Crystal	Symmetry	Case	measured	Method	Result
rhombohedral LaNiO3	-	u: 8.9, double counting: following, kelvin: 600	LaNiO3 (R-3c): band gap = 0 eV (a metal, no gap), Sommerfeld coefficient = 11.7 mJ/(mol K²) (on a single crystal)	PBEsol+DMFT at 600 K with U = 8.9 eV, paramagnetic	paramagnet's gap by DMFT 0.0 eV; mass enhancement by DMFT 2.8; electronic heat capacity coefficient γ by DMFT, per formula unit 11.4 mJ/(mol K²); paramagnet's largest lasting local moment along one axis by DMFT 0.6 μB; largest instantaneous local moment along one axis by DMFT 1.37 μB
C	Fd-3m	at 3 GPa	C (diamond, Fd-3m) at ambient pressure: linear thermal expansion coefficient = 1 10⁻⁶/K (300 K, type IIa), Grüneisen parameter = 1.1 (293 K, from expansion), heat capacity = 6.23 J/(mol K) (298 K), standard entropy = 0.5829 cal/(mol K) (298 K)	GGA-PBE	mean linear thermal expansion coefficient at 300 K 1.052 10⁻⁶/K; mean Grüneisen parameter at 300 K 0.758; heat capacity at constant pressure at 300 K 6.306 J/(mol K); entropy at 298.15 K 2.391 J/(mol K)
TiMoSn	#63	element: Sn	-	PBEsol, harmonic	ratio of the lowest phonon gap's upper edge to its lower (1 if there is no gap) by PBEsol 1; zero-point energy by PBEsol 33.5 meV per atom; vibrational entropy at 298 K by PBEsol 93.0 J/(mol K); mean frequency of Sn's vibrations by PBEsol 145 cm⁻¹; mean force constant of Sn by PBEsol 164 N/m; root-mean-square displacement of Sn along one axis at 0 K by PBEsol 0.0335 Å
δ-titanium mononitride (TiN)	-	-	linear thermal expansion coefficient = 9.35 10⁻⁶/K (298 to 1373 K), heat capacity = 36.2 J/(mol K), standard entropy = 30.24 J/(mol K) (osbornite, 298 K)	GGA-PBEsol	mean linear thermal expansion coefficient at 300 K 6.527 10⁻⁶/K; mean Grüneisen parameter at 300 K 1.784; heat capacity at constant pressure at 300 K 37.28 J/(mol K); entropy at 298.15 K 29.40 J/(mol K)
CaPdHg2In2	Pmma	-	-	PBEsol, quasi-harmonic to first order, at constant pressure, with the electrons' part, if any	heat capacity at constant pressure at 300 K by PBEsol 154.8 J/(mol K)
wurtzite aluminium phosphide (AlP)	-	-	AlP (F-43m): linear thermal expansion coefficient = 4.5 10⁻⁶/K (300 K); AlP (zinc blende, F-43m): linear thermal expansion coefficient = 4.5 10⁻⁶/K; AlP (zincblende, F-43m): heat capacity = 42.2 J/(mol K)	PET-OMAD-S (machine-learned potential)	lowest optical phonon at the zone centre (negative if imaginary) 91.82 cm⁻¹; mean linear thermal expansion coefficient at 300 K 2.058 10⁻⁶/K; thermal expansion coefficient across the c axis at 300 K 3.681 10⁻⁶/K; thermal expansion coefficient along the c axis at 300 K -1.188 10⁻⁶/K; mean Grüneisen parameter at 300 K 0.302; heat capacity at constant pressure at 300 K 41.54 J/(mol K)
AsTe	#225	-	-	PBEsol, quasi-harmonic to first order, at constant pressure	heat capacity at constant pressure at 300 K by PBEsol 51.8 J/(mol K)
3R-copper indium oxide (CuInO2)	-	-	-	GGA-PBEsol	entropy at 298.15 K 97.04 J/(mol K)